Calculated properties

Compound; Symmetry; Case; Method; Result; lab value
ThOs; Pm-3m; -; r2SCAN; formation energy -0.11 eV per atom; -
Cu₃MgScS₄; P4̄3m; -; r2SCAN; magnetic moment 0.00 μB per atom; -
DyBiOS2; P4/nmm; -; r2SCAN, an upper bound; "depth of the polar well 0.0 meV per atom; barrier to reversing the polarisation 0.0 meV per atom"; -
Ti₃CuO; Cmcm; -; r2SCAN; formation energy -1.25 eV per atom; -
MgCdO₂; R3̄m; -; DD-r2SCANH with spin-orbit coupling; excess of the least direct gap over the band gap by DD-r2SCANH 0.49 eV; -
LiScBi; P6₃/mmc; -; PBE; "density 6.74 g/cm³; energy above competing phases 31 meV/atom; cohesive energy 3.31 eV/atom; states at Fermi level 0.50 per eV per atom"; -
Tl₃MnFeTe₄; P1; -; r2SCAN; magnetic moment 0.00 μB per atom; -
KAuSe; Cmme; -; r2SCAN+rVV10; static dielectric constant 6.6; -
glaserite-type K₃NaMo₂O₈; P3̄m1; -; r2SCAN; volume 16.9 Å³ per atom; K3NaMo2O8 (C2/c): volume = 17.14 Å³/atom (290 K, diffraction)
TlInI₂; Amm2; -; r2SCAN+rVV10; "density 6.38 g/cm³; energy above competing phases 0 meV/atom; cohesive energy 2.60 eV/atom"; -
WF3; R-3c; -; r2SCAN+U; formation energy -2.49 eV per atom; -
nickel monoaluminide (NiAl); P6̄m2; -; r2SCAN; "resistivity times mean free path, ρλ (in the basal plane) 14.31 10⁻¹⁶ Ω m²; resistivity times mean free path, ρλ (along c) 6.429 10⁻¹⁶ Ω m²"; -
Mn₂Co₄InSb; P4/mmm; double counting: fixed, kelvin: 1200; PBEsol+DMFT at 1200 K with a fixed double counting, paramagnetic; "paramagnet's gap by DMFT 0.0 eV; paramagnet's largest lasting local moment along one axis by DMFT 3.5 μB; largest instantaneous local moment along one axis by DMFT 3.64 μB"; -
Hg₂CdO₂(SO₄); P1̄; -; G0W0 with spin-orbit coupling; calculated band gap 3.56 eV; -
Gd2NbPt5Se; P4/nmm; -; r2SCAN; "largest atomic moment 7.02 μB; magnetisation 0.00 T; size of the spin polarisation at Fermi level 0.0 %; lead of parallel spins over the best other order -4 meV per magnetic atom"; -
NH₄BF₄; F4̄3m; -; r2SCAN+rVV10; "density 1.87 g/cm³; energy above competing phases 16 meV/atom; cohesive energy 4.29 eV/atom"; NH4BF4 (barberiite, Pnma): density = 1.89 g/cm³ (observed)